When trigonal MnGeB$_2$O$_6$ in P$\bar{3}$1c (temperature: 300) is calculated with Boltzmann equation in PET-OMat, on a structure that the potential relaxed and DFT didn't, the mean lattice thermal conductivity at 300 K by the Boltzmann equation in a learned potential is 8.22 W/(m K), the lattice thermal conductivity in its best direction at 300 K by the Boltzmann equation in a learned potential is 9.30 W/(m K), the lattice thermal conductivity in its worst direction at 300 K by the Boltzmann equation in a learned potential is 6.06 W/(m K), the ratio of the best direction's lattice thermal conductivity to the worst's at 300 K by the Boltzmann equation in a learned potential is 1.54, the mean lattice thermal conductivity with one isotope of each element at 300 K by the Boltzmann equation in a learned potential is 8.34 W/(m K) and the mean width of the phonons, as a share of their frequency, at 300 K by the Boltzmann equation in a learned potential is 1.33 %. We ran r2SCAN on hexagonal YPdGa in P$\bar{6}$2m and found that its density of states within about 0.2 eV of the Fermi level is 0.626 states/eV per atom. We ran r2SCAN on orthorhombic Sr$_2$BN$_2$F in Pnma (at 300 K) and found that its frequency below which heat is carried in 100 nm grains (50%) is 65 cm-1 and its frequency below which heat is carried in 100 nm grains (90%) is 148 cm-1. We ran r2SCAN+D3(BJ) on Ba3Bi2O8 in R-3m and found that its lowest optical phonon at the zone centre (negative if imaginary) is -83.71 cm⁻¹, its mean electronic relative permittivity is 4.059 and its long-wavelength refractive index (mean over directions) is 2.015. When Zn vacancy in wurtzite ZnSe in P63mc (in the growth that favours it most) is calculated with r2SCAN with HSE06 band edges (remark: further charges may be stable), the formation energy with Fermi level in mid gap is 0.92 eV. We ran PBEsol on 2H-LiTaSe$_2$ and found that its electron effective mass is 0.43 electron masses. We ran r2SCAN+rVV10 on CsRb2KI4 in P2/m and found that its distance to the next valence band is 0.00 eV. When TiRh7 in Fm-3m is calculated with r2SCAN (remark: metallic, and in good metals electrons carry most of the heat), the electronic thermal conductivity by Wiedemann Franz at 300 K is 88 W/(m K), the bulk over shear modulus is 1.75, the longitudinal sound speed is 6.39 km/s, the transverse sound speed is 3.64 km/s, the mean sound speed is 4.05 km/s, the Debye temperature is 502 K and the minimum lattice thermal conductivity is 1.3 W/(m K). We ran HSE06+SOC on n-type conduction in triclinic P$_2$S$_7$ in P$\bar{1}$ and found that its Seebeck coefficient at 600 K (doping 1e+18 per cm³) is -662 μV/K, its Seebeck coefficient at 600 K (doping 1e+19 per cm³) is -464 μV/K, its Seebeck coefficient at 600 K (doping 1e+20 per cm³) is -268 μV/K and its Seebeck coefficient at 600 K (doping 1e+21 per cm³) is -104 μV/K. We ran r2SCAN on monoclinic Ba$_3$Cu$_2$Ga$_3$ in C2/m and found that its permittivity at 633 nm (ε1) is -5.9 and its permittivity at 633 nm (ε2) is 14. We ran r2SCAN on the (131) surface of Ti4GaN2 in Cmcm and found that its surface energy is 2.13 J/m². When a neutral Fe antisite on the Ca site (FeCa) in monoclinic CaFeTaO$_5$ in C2/c (32-atom cell) is calculated with PBEsol (remark: doubtful), the calculated widest gap near the Fermi level is 0.658 eV. When tetragonal ZrTiSb in P4/nmm is calculated with r2SCAN, the sizes of spin moments (with spin-orbit coupling, Ti) is 0.50 μB. We ran r2SCAN on SnRhCa2O6 in P2_1/c and found that its rms displacement along one axis at 0 K (Ca) is 0.048 Å, its rms displacement along one axis at 0 K (Rh) is 0.029 Å, its rms displacement along one axis at 0 K (Sn) is 0.030 Å and its rms displacement along one axis at 0 K (O) is 0.056 Å. When tetragonal LaScTiIr$_2$ in I$\bar{4}$m2 is calculated with r2SCAN, the mean Bader basin volume (La) is 22.3 Å³, the mean Bader basin volume (Sc) is 10.8 Å³, the mean Bader basin volume (Ti) is 11.7 Å³ and the mean Bader basin volume (Ir) is 30.0 Å³. We ran r2SCAN+rVV10 on SnPt3Ge2 in P6/mmm (remark: doubtful) and found that its density of states within about 0.2 eV of the Fermi level is 0.483 states/eV per atom. We ran r2SCAN on orthorhombic ScZr$_2$Sn in Cmcm and found that its unscreened plasma energy of free electrons is 2.09 eV, its least unscreened plasma energy over polarisations is 1.05 eV, its lowest plasmon is 15.43 eV, its plasmonic quality −ε1/ε2 at 633 nm is 0.01, its sunlight absorbed by an opaque piece is 44 % and its daylight through a 10 nm film is 25 %. We ran r2SCAN+rVV10 on orthorhombic Li$_3$TaMo$_2$Os$_2$Ir$_4$ in Immm and found that its bulk modulus is 258 GPa. We ran r2SCAN+rVV10 with HSE06 band edges on a film of Bi$_2$GeTe$_4$(0001) (R$\bar{3}$m) on GeO$_2$(100) (P4$_2$/mnm) and found that its valence offset (film less substrate) is 3.78 eV. When triclinic C$_{11}$H$_{11}$N$_3$O$_2$S in P$\bar{1}$ is calculated with r2SCAN+rVV10, the mean Bader basin volume (C) is 10.0 Å³, the mean Bader basin volume (H) is 6.1 Å³, the mean Bader basin volume (O) is 18.5 Å³, the mean Bader basin volume (N) is 14.8 Å³ and the mean Bader basin volume (S) is 5.6 Å³. We ran PBEsol on tetragonal TiNiGe in P4/nmm and found that its calculated band gap is 0.00 eV. When monoclinic BaLa$_2$Ge$_2$S$_8$ in Cc is calculated with r2SCAN and r2SCAN+rVV10 (remark: signs depend on the cell's orientation), the Pockels coefficient (r11) is 1.25 pm/V, the Pockels coefficient (r31) is 0.83 pm/V, the Pockels coefficient (r13) is -0.73 pm/V, the Pockels coefficient (r33) is -0.64 pm/V, the Pockels coefficient (r21) is 0.53 pm/V and the Pockels coefficient (r62) is 0.51 pm/V. We ran r2SCAN on tetragonal Au$_3$AgCu$_2$ in P4/mmm and found that its lowest optical phonon at the zone centre (negative if imaginary) is 46.65 cm⁻¹. When a F substitutional on S (FS) in spinel Y$_2$MgS$_4$ (in the growth that favours it most) is calculated with r2SCAN with HSE06 band edges (remark: further charges may be stable), the formation energy with Fermi level in mid gap is -0.24 eV. When Eu2Ir3Pt in R-3m is calculated with SOGGA, the calculated band gap is 0.00 eV. When a Hg substitutional on Ga (HgGa) in rhombohedral gallium monosulfide in R$\bar{3}$m (1 in 14) is calculated with HSE06+D3(BJ), the calculated widest gap near the Fermi level is 2.076 eV and the calculated gap between filled and empty levels is 0.000 eV. When GaS (3-layer polytype, R-3m) is measured, the band gap is 2.55 eV (film, room-temperature photoluminescence). When monoclinic Ca$_2$P$_2$Se$_6$ in P2$_1$/c (at 600 K) is calculated with r2SCAN, the frequency below which heat is carried (50%) is 30 cm-1 and the frequency below which heat is carried (90%) is 99 cm-1. When monoclinic CaGe$_2$VO$_6$ in C2/c is calculated with r2SCAN+U, the electrons per atom (filled shells, O 2p) is 5.1 and the band centre from the valence band top (filled shells, O 2p) is -5.61 eV. We ran r2SCAN on orthorhombic Co$_2$PdPt in Cmmm and found that its mean Bader charge (Co) is 0.49 e, its mean Bader charge (Pd) is -0.33 e and its mean Bader charge (Pt) is -0.65 e. We ran r2SCAN on monoclinic V$_4$W$_4$Mo$_5$ in C2/m and found that its reflectance (450 nm) is 56 %, its reflectance (550 nm) is 57 %, its reflectance (633 nm) is 60 % and its reflectance (650 nm) is 60 %. When monoclinic RbTi$_2$Cl$_6$ in C2/m is calculated with r2SCAN+U+rVV10, the calculated least direct gap is 0.57 eV. We ran r2SCAN on monoclinic La$_3$Ir$_4$Ga$_7$ in C2/m and found that its unscreened plasma energy of free electrons is 3.25 eV, its least unscreened plasma energy over polarisations is 2.25 eV, its lowest plasmon is 14.36 eV, its plasmonic quality −ε1/ε2 at 633 nm is 0.05, its sunlight absorbed by an opaque piece is 41 % and its daylight through a 10 nm film is 23 %.